γ-GaSe (space group R3m), W substituting for Se (site 1 of 2), 1 in 14
functional: HSEsol
remark: doubtful: the moment doesn't fit the electron count, so bands are partly filled on this k-mesh
calculated width of the largest electronic gap close to EF: 0.849 eV
calculated electronic gap between occupied and empty levels: 0.000 eV
net spin magnetic moment per cell: 2.25 Bohr magnetons
largest local spin magnetic moment μ_spin: 1.784 Bohr magnetons
lab value: undoped GaSe (R3m): band gap = 2.0 eV

CrAlF6 (space group R-3)
functional: hybrid DFT (HSE06)
calculated width of the largest electronic gap close to EF: 5.628 eV
calculated electronic gap between occupied and empty levels: 5.628 eV
largest local spin magnetic moment μ_spin: 2.584 Bohr magnetons

Sr3Bi2 (space group R-3c), Se substituting for Bi, 1 in 12
functional: hybrid DFT (HSE06)
calculated width of the largest electronic gap close to EF: 0.556 eV
calculated electronic gap between occupied and empty levels: 0.000 eV

ZnGeO3 ilmenite, Cd_Zn center, 1 out of 8
functional: AM05
calculated width of the largest electronic gap close to EF: 2.311 eV
calculated electronic gap between occupied and empty levels: 2.311 eV

CaHBr2 (space group P-1), Cl_Br center (site 2 of 2), 1 out of 16
functional: DFT (r2SCAN)
calculated width of the largest electronic gap close to EF: 5.595 eV
calculated electronic gap between occupied and empty levels: 5.595 eV

Sc3AlO6 (space group R-3), S_O center (site 2 of 2), 1 out of 24
functional: DD-r2SCANH
calculated width of the largest electronic gap close to EF: 6.212 eV
calculated electronic gap between occupied and empty levels: 6.212 eV

delafossite CuGaO2, Sb_Ga center, Sb doping level: 25%
functional: RS-DDH
calculated width of the largest electronic gap close to EF: 2.191 eV
calculated electronic gap between occupied and empty levels: 2.191 eV
lab value: undoped CuGaO2 (R-3m): band gap = 2.55 eV (powder, optical absorption)

CdGa2SiO6 (space group P-3m1), V_Ga^0 center, periodic cell with 40 atoms
functional: N12-SX
calculated width of the largest electronic gap close to EF: 1.796 eV
calculated electronic gap between occupied and empty levels: 0.000 eV
net spin magnetic moment per cell: 3 Bohr magnetons
largest local spin magnetic moment μ_spin: 0.791 Bohr magnetons

K2NaGaI4 (space group P2/m), V_I^0 center (next to 2 Ga, 3 K and 1 Na), periodic cell with 32 atoms
functional: DSH
calculated width of the largest electronic gap close to EF: 2.208 eV
calculated electronic gap between occupied and empty levels: 2.034 eV
net spin magnetic moment per cell: 1 Bohr magnetons
largest local spin magnetic moment μ_spin: 0.223 Bohr magnetons

YI3, V_I^0 center (2-fold site) in a sheet, periodic cell with 32 atoms
functional: DFT-LDA
calculated width of the largest electronic gap close to EF: 1.812 eV
calculated electronic gap between occupied and empty levels: 0.113 eV

Co2MoSi3 (space group R3m), Ge_Si center (site 1 of 3), 1 out of 12
functional: hybrid DFT (HSE06)
calculated width of the largest electronic gap close to EF: 0.656 eV
calculated electronic gap between occupied and empty levels: 0.656 eV